Q: What does r2SCAN give for the Mössbauer hyperfine parameters of 193Ir in IrGa2Al6 (P-62m)?
A: The chemical isomer shift of Ir relative to iridium metal is 1.01 mm/s.

Task: estimate the PBEsol result for SrPt3Zn2 (P6/mmm).
Answer: formation energy -0.72 eV atom⁻¹

Q: What does r2SCAN+U give for BiFeO3 (Pc)?
A: The mean atomic volume is 13.6 A^3/atom.
As measured, BiFeO3 (R3c) has a volume of 12.36 Å³/atom (296 K, diffraction).

Q: What does r2SCAN with HSE06 band edges give for the Li_Cd defect in K3Cd2SbO6 (C2/m) (growth conditions giving the lowest defect formation energy) (remark: further charges may be stable)?
A: The ΔHf (EF = E_VBM + Eg/2) is 0.77 eV.

Task: estimate the r2SCAN result for CaLaGaO4 (Pnma).
Answer: Δa/a (%) per 1% ΔV/V 0.43, Δb/b (%) per 1% ΔV/V 0.27 and axial strain εc (%) at a volume strain of 1% 0.30

Task: estimate the r2SCAN result for Ba4Pt2Au (I-42d).
Answer: total DOS at the Fermi energy calculated with SOC 0.50 per eV per atom

Q: What does r2SCAN give for Fr3LaSb2O6 (P-3m1)?
A: The calculated band gap Eg is 3.36 eV.

Task: estimate the HSE06+D3(BJ) result for CCl3F3Sn (C2/m).
Answer: calculated lowest direct bandgap 5.252 eV and directional harmonic mean hole mass ⟨1/mh*⟩⁻¹ 3.265 m_e